With r2SCANh, of the electrons alone, at long wavelengths, we obtain for Na3Li2Cu3Ti4O12 (C2/m) a n of 2.230 and a linear birefringence of 0.331.
With DFT (r2SCAN), we obtain for the (102) surface of UFeAl (Amm2) a specific surface energy of 1.46 J m-2.
Calculations on ScBr₂I (P6₃/mmc, hexagonal) (using the GaBr₂I cell parameters) with DFT (r2SCAN) yield an average nearest-neighbor distance of 2.982 Å and an average of the 6 shortest interatomic distances from the Sc site of 2.869 Å.
Calculations on AuKTe₃ (C2/c, monoclinic) with r2SCAN+rVV10 yield an average electron effective mass of 0.49 m_e.
Calculations on hexagonal GaN with PBE0 yield a lowest ω_opt(Γ) (< 0 if imaginary) of 145.2 cm^-1.
With rev-vdW-DF2, we obtain for antifluorite Li₂Te ((001) biaxial strain, ε = -1.5%) a mean atomic volume of 22.3 Å3/atom. In the lab, unstrained Li2Te (Fm-3m) shows a volume of 22.93 Å³/atom (diffraction).
With DFT (r2SCAN), we obtain for IrBaAsF (P4/nmm, tetragonal) a Ba 5d contribution to N(E_F) in states per eV per Ba atom of 0.29, an Ir 5d contribution to N(E_F) in states per eV per Ir atom of 0.43, an As 4s contribution to N(E_F) in states per eV per As atom of 0.015, an As 4p contribution to N(E_F) in states per eV per As atom of 0.37 and a F 2p contribution to N(E_F) in states per eV per F atom of 0.017.
Calculations on InCr(BF4)F2 (P1) with r2SCAN+U yield a magnetization M of 0.44 μB/atom.
Calculations on amorphous Ge–Si–Se–S (7 at.% Ge, 12 at.% Si, 68 at.% Se and 13 at.% S) with r2SCAN+rVV10 (remark: a learned potential made the glass) yield a mass density of 3.597 g/cm³, an E of 11.054 GPa, a ⟨CN⟩ of 2.380, an average bond length of 2.304 Å and a formation energy of -0.181 eV/atom.
Calculations on ZnTe (F4̄3m, cubic) ((001) biaxial strain, ε = -1%) with bond-order (force field) yield a mean atomic volume of 27.2 Å3/atom. Measurements on unstrained ZnTe (F-43m) find a volume of 28.22 Å³/atom (diffraction).
Calculations on GaAg₂BaGe (I4mm, tetragonal) with DFT (r2SCAN) yield an incompressibility of 60 GPa.
Calculations on Co₂VZr₂ (Immm, orthorhombic) with DFT (r2SCAN) yield a DOS at E_F of 0.90 per eV per atom.
Calculations on Ga₂CaBa₂ (R3̄m, rhombohedral) with DFT (r2SCAN) yield a principal component of the electric field gradient at the barium site of -0.19 ×10²¹ V/m², an EFG asymmetry parameter η at the Ba site of 0.00, a Ba NQCC (absolute value) of 1.06 MHz, a highest pure quadrupole resonance frequency of barium of 0.529 MHz, a principal component of the electric field gradient at the calcium site of 0.40 ×10²¹ V/m² and an EFG asymmetry parameter η at the Ca site of 0.00.
Calculations on A-type Nd₂O₃ (0001) with a tetragonal TaAs (103) overlayer with r2SCAN+rVV10 (remark: this method failed a lab check: work of separation) yield a work of separation (WoS) of 1.53 J m-2.
With r2SCAN+U and HSE06, we obtain for NiSbF₅ (P1̄, triclinic) a position of the strongest infrared absorption band of 340 cm^-1, an I_IR of the strongest band of 273 km/mol, a total IR intensity of 1979 km/mol and a max. polar LO freq. of 570 cm^-1.
With r2SCAN+rVV10, we obtain for Bi₈Ni₃Ca₄ (P4̄m2, tetragonal) a lightness (L*) of 80, an a* (CIELAB colour) of 5, a CIELAB b* of 12 and a CIE 1976 a,b chroma of 13.
With hybrid DFT (HSE06), we obtain for Nb₅KO₁₃ (Pbcm, orthorhombic) a calculated minimum direct band gap of 4.03 eV and a calculated band-gap energy (incl. SOC) of 3.98 eV.
With DFT (r2SCAN), we obtain for Ga₈Cu₃Mg₃(011) (Immm, orthorhombic) a specific surface energy of 0.91 J m-2.
Calculations on IrBiP (P21/c) with r2SCAN + spin-orbit coupling (remark: The undoped crystal's own electrons and holes change the coefficient by 10 μV/K or more up to 10¹⁸ per cm³ at 300 K, up to 10¹⁹ at 600 K and up to 10²⁰ at 900 K, and the second set's often at heavier doping and lower temperature too. Those values, of which some even have their sign reversed, hang on the gap, and on giving electrons and holes the same relaxation time. r2SCAN usually makes a gap too narrow. HSE06 gives these bands a gap of 0.44 eV) yield a Seebeck coefficient α without doping (third most conductive axis, T = 300 K) of 27 uV/K, a Seebeck coefficient α without doping (third most conductive axis, T = 600 K) of 40 uV/K and a Seebeck coefficient α without doping (third most conductive axis, T = 900 K) of 12 uV/K.
With r2SCAN+rVV10, we obtain for HgCu₂SiTe₂Se₂ (C2, monoclinic) a closest Si–Se contact distance of 2.31 Å, a closest Cu–Se contact distance of 2.40 Å, a closest Si–Te contact distance of 2.53 Å and a closest Hg–Se contact distance of 2.72 Å.
With r2SCAN+rVV10, we obtain for Sc₈Te₇ (I4/mmm, tetragonal) an enthalpy of formation of -1.15 eV/atom.
Calculations on Zn₂CuBa (R3m, rhombohedral) with DFT-PBEsol yield an enthalpy of formation of -0.15 eV/atom.
Calculations on AlZn₂AcSi (Imm2, orthorhombic) with DFT (r2SCAN) yield a small-sphere absorption in water over the 400–700 nm range of 11 μm²/μm³ and a small-sphere absorption in water over the 700–1350 nm range of 4.7 μm²/μm³.
With DFT (r2SCAN), we obtain for AlCuPd₁₄ (Amm2, orthorhombic) a calculated band gap of 0.00 eV.